Computed values

At the r2SCAN level, cubic SrMoO4 in F-43m shows a volume of 36.5 Å³ per atom. In the lab, SrMoO4 (I41/a) shows a volume of 14.71 Å³/atom (diffraction).

At the PBEsol level, zinc-blende AlSb ([110] axis strained uniaxially by +3%) shows a volume of 29.5 Å³ per atom. In the lab, unstrained AlSb (F-43m) shows a volume of 28.86 Å³/atom (diffraction).